Simulation summary

Within r2SCAN, tetragonal ZnZr4Sc5 (#123) is found to have a states at the Fermi level per eV per atom of its element (Sc 3d) of 0.75, a states at the Fermi level per eV per atom of its element (Zr 4d) of 1.06 and a states at the Fermi level per eV per atom of its element (Zn 3d) of 0.010.
Within rev-vdW-DF2, a sheet of Sc2S3 (P-3m1) (1 layer) is found to have a cleavage energy of 0.3 J/m².
Within r2SCAN+rVV10, cubic Ni3Ge(100) grown on triclinic HfZrO4(001) [baddeleyite (001)] (remark: this method failed a lab check: work of separation) is found to have a work of separation of 2.18 J/m².
Within HSE06, tetragonal YLa2Mg (#99) (under biaxial strain of -1.6% in the (001) plane) is found to have a lowest optical phonon at the zone centre (negative if imaginary) of 65.57 cm⁻¹.
Within r2SCAN+rVV10, monoclinic ThCs2Se3 (#12) is found to have an electron density of states mass of 2.4 m_e, an effective density of conduction states at 300 K of 9.3e+19 per cm³, a distance to the next conduction band of 0.13 eV, a hole mass of 1.6 m_e, a hole density of states mass of 1.8 m_e and an effective density of valence states at 300 K of 5.9e+19 per cm³.
monoclinic BiRb3Cl6 (#14) was studied in r2SCAN+rVV10, where its field gradient Vzz (Bi) equals -3.07 ×10²¹ V/m², its field gradient's asymmetry (Bi) equals 0.86, its quadrupole coupling size (Bi) equals 31.3 MHz and its highest NQR line (Bi) equals 4.89 MHz.
LaNiRhSnAs (P4/nmm) was studied in r2SCAN, where its states at the Fermi level equals 0.74 per eV per atom.
antifluorite rubidium monoxide was studied in rMS-RPBEl, where its volume equals 29 Å³ per atom. In the lab, it shows a volume of 25.52 Å³/atom (diffraction).
Within r2SCAN+rVV10, a (0001)-oriented rhombohedral Hf9C8O2 surface (#166) is found to have a work function of 5.2 eV.
tetragonal FeNb2 (#140) was studied in HISS, where its lowest optical phonon at the zone centre (negative if imaginary) equals -228.8 cm⁻¹.
Within HSE06+SOC, n-type carriers in monoclinic MgZnS2O8 (#14) is found to have a Seebeck coefficient at 600 K (doping 1e+18 per cm³) of -504 μV/K, a Seebeck coefficient at 600 K (doping 1e+19 per cm³) of -309 μV/K and a Seebeck coefficient at 600 K (doping 1e+20 per cm³) of -133 μV/K.
Within r2SCAN, a neutral K monovacancy in tetragonal InKTe2 (#140) (32-atom host supercell, chemical potentials taken from the elemental phases) is found to have a formation energy of 3.1 eV.